DFT results

| Crystal | Symmetry | System | Theory | V/N [Å^3/atom] | experimental value |
|---|---|---|---|---|---|
| In$_6$Ga$_2$SeS$_7$ | P1 | - | r2SCAN+rVV10 | 23.4 | - |
| Mg$_2$ZnHgSSe$_3$ | Pm | pressurized to 1 GPa | PBEsol | 24.5 | - |
| Fr$_4$BiBr | C2/c | - | r2SCAN+rVV10 | 55.1 | - |
| Ti$_3$Ga$_7$ | C2/m | - | r2SCAN | 15.4 | - |
| D03 Fe$_3$Al | - | - | r2SCAN | 12.1 | - |
| LuCuSi | P6$_3$mc | (0001)-plane biaxial strain: +3% | HSE06 | 18.0 | unstrained LuCuSi (P63/mmc): volume 17.33 Å³/atom (diffraction) |
| Ta$_{10}$NbPd | P4/mmm | - | r2SCAN | 17.7 | - |
| LaBiO$_2$Se | I4mm | - | PBEsol | 18.9 | - |
| A15 V$_3$Sn | - | - | RPBE | 15.6 | volume 15.23 Å³/atom (diffraction) |
| rock-salt VN | Fm-3m | - | revPBE+D3 | 8.4 | volume 8.82 Å³/atom (293 K, diffraction) |
| ZrPd$_2$Al$_5$ | I4/mmm | - | r2SCAN | 15.8 | - |
| wurtz-stannite Cu$_2$MgSiS$_4$ | - | - | r2SCAN | 18.6 | volume 18.83 Å³/atom (293 K, diffraction) |
| Ca$_2$AuAl$_7$ | P-4m2 | - | r2SCAN | 20.5 | - |
| LaAu$_2$Ge$_2$ | I4/mmm | - | r2SCAN | 21.0 | - |
| P-Ti$_3$AlC | - | - | optB88-vdW | 14.7 | - |
| TiGa$_3$ | I4/mmm | - | r2SCAN | 15.4 | - |